DFT results

HfTiCo₂Ir₂Al₂ [P-4m2] / DFT-r2SCAN / enthalpy of formation: -0.88 eV atom⁻¹
BaAg₂Ga₆ [Immm] / DFT-r2SCAN / volume: 21.5 Å³ per atom
CuAl(10-1) on a BaMg₂Sb₂(0001) substrate / r²SCAN+rVV10 with HSE06 band edges (remark: this method failed a lab check: a barrier's change between two metals on one substrate) / Schottky barrier height for electrons: 0.41 eV / Schottky barrier height for holes: 0.75 eV
1T-NbTe₂ [P-3m1] / PBEsol+DMFT at 600 K with a fixed double counting / magnetic-ion contribution to the states at the poorer edge of the DMFT gap (0 if there is no gap or a wide band sets it): 0.00 %
Ca4BiSbO [I4mm] / r²SCAN+rVV10 / F_vib(50 K): 31 meV/atom / F_vib(100 K): 27 meV/atom / F_vib(200 K): 7 meV/atom / F_vib(298 K): -24 meV/atom / F_vib(600 K): -161 meV/atom / F_vib(1000 K): -403 meV/atom
diamond-cubic Ge [Fd-3m], Bi on Ge's site / DD-RSH-CAM / transition level ε(+1/0) measured from the VBM: 0.69 eV / donor ionization energy (+1/0): 0.00 eV [observed: Ge (Fd-3m): defect level below the conduction band 0.012 eV (for Bi, donor, impurity concentration below 5e15 cm-3), defect level below the conduction band 0.012 eV (for Bi, donor)]
KYTeSe [R3m] / r²SCAN+rVV10 / energy above the convex hull: 15 meV/atom / energy of cohesion: 4.47 eV atom⁻¹ / ρ_calc: 4.39 g/cm^3 / formation energy with SOC: -1.843 eV atom⁻¹
Hf₂FeCoRh₂Al₂ [P-4m2] / DFT-r2SCAN / largest local spin moment inside an integration sphere: 1.34 Bohr magnetons
EuCoTeO₆ [P-31c] / r²SCAN+U / E(VB) − E(VB−1) in the spin channel of the valence-band maximum: 0.05 eV
Ag2Mg2TeO6 [C2/m], at 600 K / DFT-r2SCAN / κ_L along a: 4.4 W/m-K / κ_lat (b axis): 4.1 W/m-K / κ_L,c: 7.5 W/m-K
Sc₄TiPd₅ [P4/mmm] / DFT-r2SCAN / absorption cross section per particle volume (C_abs/V) for a small sphere immersed in water, 400 to 700 nm: 30 μm²/μm³ / absorption cross section per particle volume (C_abs/V) for a small sphere immersed in water, 700 to 1350 nm: 5.8 μm²/μm³
SrY₂S₄ [Cmcm] / r²SCAN+rVV10 / elastic constant C44: 31.7 GPa / elastic constant C55: 28.6 GPa / elastic constant C66: 50.6 GPa
FrRa₂Nb₃O₁₀ [P4/mmm] / DFT-r2SCAN / average Bader volume per Fr atom: 37.6 Å^3 / average Bader volume per Ra atom: 23.6 Å^3 / average Bader volume per Nb atom: 9.7 Å^3 / average Bader volume per O atom: 14.6 Å^3
As(0001)/La₃TaO₇(110) / r²SCAN+rVV10 (remark: this method failed a lab check: work of separation) / work of separation (WoS): 0.54 J m-2
RaYbF5 [C2/c] / DFT-r2SCAN (remark: One compound that might be among its lowest competing phases, Ra4Yb3F17 (structure by analogy, space group P1, with 48 atoms in its primitive cell), went uncalculated, so the energy above the hull may be too low) / energy above the convex hull: 10 meV/atom
Ta₉O₂₁(PO₄) [I-4] / DFT-HSE06 / calculated minimum direct band gap: 4.45 eV / calculated band-gap energy (incl. SOC): 4.33 eV
MgPd₅Si [P4/mmm] / DFT-r2SCAN / average Bader charge of Mg: 1.62 e / average Bader charge of Pd: -0.53 e / average Bader charge of Si: 1.03 e
YSc₃(BO₃)₄ [P-1] / DFT-HSE06 / calculated band-gap energy: 6.26 eV
amorphous Ge29Sb14Se57 / r²SCAN+rVV10 (remark: a learned potential made the glass) / volumetric mass density: 4.810 g/cm^3 / Young's modulus E: 23.632 GPa / average coordination number: 2.760 / average nearest-neighbor bond length: 2.499 Å / per-atom formation energy: -0.165 eV atom⁻¹
GaN, interstitial gold diffusion, q = +1 / RPA+ on r²SCAN's orbitals (remark: this method missed its lab check) / barrier height for (0 0 1) in-plane migration: 1.09 eV
NiPdZn₂ [P4/mmm] / DFT-r2SCAN / imaginary part of the interband dielectric function at 0.5 eV: 15 / imaginary part of the interband dielectric function at 0.75 eV: 14 / imaginary part of the interband dielectric function at 1 eV: 18 / imaginary part of the interband dielectric function at 1.25 eV: 20 / imaginary part of the interband dielectric function at 1.5 eV: 19 / imaginary part of the interband dielectric function at 2 eV: 14
Bi₂O₂Se [I4/mmm], under 2.5 GPa pressure / PBE0 / calculated band-gap energy: 1.86 eV
I4/mmm Y2BiO2(101) on Pmn21 Ag3PSe4(010) / r²SCAN+rVV10 (remark: this method failed a lab check: work of separation) / work of separation (WoS): 1.60 J m-2
L12 Fe₃Al [Pm-3m] / DFT-HSE06 / average DOS within approximately ±0.4 eV of the Fermi level: 0.459 states/eV per atom / degree of spin polarisation around E_F: -41.65 % / maximum local spin moment: 3.000 Bohr magnetons [observed: Fe3Al (phase not stated): ordered moment 1.46 μB (for Fe, Fe_A site, simple-cubic sublattice, neutron diffraction)]
YMnZn11 [C2/m] / DFT-r2SCAN / product of resistivity and electron mean free path along the least favourable axis: 29.9 ×10⁻¹⁶ Ω m²
Tl2MgSnSe4 [I-42m], temperature: 300 / r²SCAN+rVV10 / phonon thermal conductivity along the c axis at 300 K from r2SCAN Boltzmann transport calculations: 0.95 W/m-K
Al2TeSe4 [I4/m] / r²SCAN+rVV10 / enthalpy of formation: -0.72 eV atom⁻¹
U₃O₈ [Cmmm] / DFT-HSE06 / calculated band-gap energy: 2.65 eV [observed: U3O8 (Amm2): band gap 1.89 eV (film, UV-vis spectroscopy)]
Pt4BiP [C2/m] / DFT-r2SCAN / N_5d(E_F) of Pt in states/(eV·Pt atom): 0.31 / N_6s(E_F) of Bi in states/(eV·Bi atom): 0.007 / N_6p(E_F) of Bi in states/(eV·Bi atom): 0.31 / N_3p(E_F) of P in states/(eV·P atom): 0.22
Mg₉InGa₂ [P4/mmm] / DFT-r2SCAN / G-modulus: 25.0 GPa / elastic modulus: 63.6 GPa / ν: 0.27 / ρ_calc: 3.15 g/cm^3 / bulk modulus (K): 46.6 GPa / universal anisotropic index: 0.09
PtAuZn₂ [Pmm2] / DFT-r2SCAN / average Bader volume per Pt atom: 19.3 Å^3 / average Bader volume per Au atom: 18.7 Å^3 / average Bader volume per Zn atom: 10.7 Å^3
Pt4CuAl3 [C2/m], Ga substituting for Al (next to 4 Al and 8 Pt), 1 in 12 / DFT-r2SCAN / ΔE_sub: 1.03 eV